Values from experiment

Q: What cell volume has been measured for Hg (β, tetragonal, I4/mmm, 2 atoms per cell, 77 K)?
A: 45.09 Å³.

Q: What cell volume has been measured for CdGa2S4 (defect chalcopyrite, I-4, 14 atoms per cell, 298 K)?
A: 313.5 Å³.

Q: What cell volume has been measured for C5Cl4 (P21/c, Z = 8, 100 K, diffraction)?
A: 1258 Å³.

Task: give the experimental result for LiTaO3 (R3c, hexagonal axes, Z = 6, single crystal, 298 K, near-stoichiometric composition).
Answer: cell volume 316.5 Å³

Q: What cell volume has been measured for Li3Ga2 (R-3m, hexagonal axes, Z = 3, diffraction)?
A: 229.5 Å³.

Q: What cell volume has been measured for GaFe (R-3m, hexagonal axes, Z = 39, diffraction)?
A: 1040 Å³.

Q: What cell volume has been measured for Al2SiO5 (Pnnm, Z = 4, single crystal, single-crystal X-ray diffraction)?
A: 341.9 Å³.

Q: What cell volume has been measured for Fe3O4 (magnetite, Fd-3m, Z = 8, polycrystal, synthetic, Bridgman-grown)?
A: 591.6 Å³.